Simulation summary

Task: estimate the r²SCAN result for Sr2IrPd3Sb4 [P-4m2].
Answer: mean atomic volume 23 Å^3/atom

Q: What does r²SCAN give for hexagonal yttrium disilicide (uniaxial strain ε = +1.6% along [0001])?
A: The mean atomic volume is 19 Å^3/atom.
In the lab, unstrained YSi2 (P6/mmm) shows a volume of 17.71 Å³/atom (diffraction).

Task: estimate the HSE06 result for HfScAl [P63/mmc].
Answer: mean atomic volume 20 Å^3/atom

Q: What does r²SCAN give for Fr2AgF8 [I4/mmm]?
A: The mean atomic volume is 19 Å^3/atom.

Q: What does r²SCAN give for Li2PdS2 [Immm]?
A: The mean atomic volume is 18 Å^3/atom.

Q: What does GGA-PBEsol give for ZnNi5V4O16 [C2/m]?
A: The mean atomic volume is 10 Å^3/atom.

Q: What does r²SCAN give for Sc4SnC2As [P-6m2]?
A: The mean atomic volume is 17 Å^3/atom.

Q: What does vdW-DF2 give for TaV2 Laves phase [Fd-3m]?
A: The mean atomic volume is 16 Å^3/atom.
Experiment gives TaV2 (Fd-3m) a volume of 15.29 Å³/atom (diffraction).

Q: What does rev-vdW-DF2 give for Mo3VS8 [P-6m2] (+1.5% isotropic strain within the (0001) plane)?
A: The mean atomic volume is 18 Å^3/atom.

Q: What does HSE06 give for RbFeGaF6 [P312]?
A: The mean atomic volume is 17 Å^3/atom.

Q: What does WC give for SiGe [P-3m1] (-1.5% isotropic strain within the (0001) plane)?
A: The mean atomic volume is 21 Å^3/atom.

Task: estimate the r²SCAN result for Au [Im-3m].
Answer: mean atomic volume 18 Å^3/atom
Experiment gives Au (Fm-3m) a volume of 16.96 Å³/atom (diffraction).